DFT results

r2SCAN run on In3 Pt1 Rh2 Y3 [P-62m] finished: shear modulus G = 30.9 GPa, Young modulus = 84.6 GPa, Poisson ratio = 0.37, calculated density = 8.74 g cm⁻³, modulus of hydrostatic compression = 107 GPa, universal anisotropy index (5G_V/G_R + K_V/K_R − 6) = 0.75
r2SCAN run on SrSc5In3 [P63/mcm] finished: bandwidth of spin-wave excitations = 246 meV
r2SCAN+rVV10 run on Cd1 Fr1 Gd1 Se3 [Cmcm] finished: heat of formation = -1.57 eV atom⁻¹
r2SCAN run on La2Pt6AlB [I4mm] finished: stiffness coefficient c11 = 213 GPa, stiffness coefficient c12 = 112 GPa, stiffness coefficient c13 = 118 GPa, stiffness coefficient c33 = 231 GPa, stiffness coefficient c44 = 52.2 GPa, stiffness coefficient c66 = 52.9 GPa
r2SCAN run on β-Al2TiO5 [Cmcm] finished: calculated density = 3.720 g cm⁻³, mean NN distance = 1.849 Å, a-axis length = 3.592 Å, unit-cell parameter b = 9.347 Å, length of lattice vector c = 9.670 Å, average distance from the Al site to its 6 nearest neighbors = 1.917 Å [lab value: density = 3.68 g/cm³, a = 3.593, b = 9.431, c = 9.637 Å (orthorhombic pseudobrookite type, powder, 300 K, Cmcm setting, time-of-flight neutron diffraction, on the paper's own axes)]
r2SCAN run on As4 Co1 Ni3 [Pmma] finished: average volume per atom = 13.9 Å3/atom
r2SCAN run on Fe1 Nb2 O9 Sr3 [P-3m1] finished: spin polarization near E_F = -95.96 %, highest spin moment of any atom = 3.779 μB
r2SCAN run on V6IrPt [Pm-3] finished: 450 nm reflectance = 64 %, 550 nm reflectance = 67 %, 633 nm reflectance = 68 %, 650 nm reflectance = 68 %